Simulation summary

r2SCAN+rVV10 run on C12H8Cu2N4S3 (space group P2/c) finished: volume per atom = 12 A^3/atom
r2SCAN meta-GGA run on In5Si2 (space group C2/m) finished: volume per atom = 25 A^3/atom
r2SCAN meta-GGA run on HfTiZr4Si4 (space group P4/m), -2% biaxial strain in the (001) plane finished: volume per atom = 18 A^3/atom
r2SCAN+rVV10 run on BaSbSe2F (space group P-1) finished: volume per atom = 27 A^3/atom; vs lab value: volume = 26.88 Å³/atom (293 K, diffraction)
r2SCAN+U run on CuCr2O4 (space group I41/amd) finished: volume per atom = 10 A^3/atom; vs lab value: volume = 10.13 Å³/atom (295 K, diffraction)
r2SCAN+rVV10 run on Ge0.743Pb0.257Te (space group R3m), random alloy finished: volume per atom = 29 A^3/atom
GFN1-xTB (tight binding) run on Al3P2As (space group P3m1), +2.25% biaxial strain in the (0001) plane finished: volume per atom = 22 A^3/atom
r2SCAN+rVV10 run on Y2Sc3P3 (space group C2/m) finished: volume per atom = 24 A^3/atom
CHGNet 0.3.0 (machine-learned potential) run on GeSi5 (space group P-3m1), +2% uniaxial strain along [0001] finished: volume per atom = 21 A^3/atom
GAM run on CsCo2P2 (space group I4/mmm), +1.6% uniaxial strain along [001] finished: volume per atom = 21 A^3/atom
r2SCAN meta-GGA run on Cr2Co21B6 (space group Fm-3m) finished: volume per atom = 10 A^3/atom
DFT (PBEsol) run on Ta4Al (space group I4/m) finished: volume per atom = 17 A^3/atom
DFT (PBEsol) run on In3PAs2 (space group Imm2) finished: volume per atom = 27 A^3/atom
r2SCAN meta-GGA run on LuScCu2O2Se2 (space group P4mm), at 5 GPa finished: volume per atom = 15 A^3/atom
r2SCAN+SOC run on Ta3WN4 (space group C2) finished: volume per atom = 11 A^3/atom
HSE06 hybrid DFT run on cadmium aluminate (space group P-42m) finished: volume per atom = 13 A^3/atom
r2SCAN+rVV10 run on SrZrSb2 (space group R3m) finished: volume per atom = 30 A^3/atom
HSE06 hybrid DFT run on CsRbCd2SbAs (space group P1) finished: volume per atom = 34 A^3/atom
r2SCAN+SOC run on SbTe5 (space group P2/m) finished: volume per atom = 34 A^3/atom
r2SCAN meta-GGA run on CoNi2InC (space group P4/mmm) finished: volume per atom = 11 A^3/atom
r2SCAN meta-GGA run on MgCoSi (space group Pnma) finished: volume per atom = 14 A^3/atom
r2SCAN+U run on MgVF5 (space group P2_1/c) finished: volume per atom = 12 A^3/atom
r2SCAN meta-GGA run on Cu3Sc2(SeO3)6 (space group P2_1/c) finished: volume per atom = 14 A^3/atom
WC run on W2CSi (space group Pmm2) finished: volume per atom = 13 A^3/atom
DFT (PBEsol) run on Mg3LaZr2 (space group P4/mmm) finished: volume per atom = 24 A^3/atom
r2SCAN meta-GGA run on Y3In (space group I4/mmm) finished: volume per atom = 29 A^3/atom
r2SCAN meta-GGA run on NaCaLuF6 (space group P3) finished: volume per atom = 12 A^3/atom
r2SCAN+U+rVV10 run on LiTi2Br8 (space group C2/m) finished: volume per atom = 32 A^3/atom
r2SCAN+rVV10 run on CoAsS (space group Pca21) finished: volume per atom = 14 A^3/atom; vs lab value: volume = 14.49 Å³/atom (diffraction)
r2SCAN meta-GGA run on Na2PdSe2 (space group Cmc2_1) finished: volume per atom = 22 A^3/atom
r2SCAN meta-GGA run on Sm5O4(SeO3)2Cl3 (space group C2/m) finished: volume per atom = 17 A^3/atom
r2SCAN+rVV10 run on NiZr2Te4 (space group Cm) finished: volume per atom = 26 A^3/atom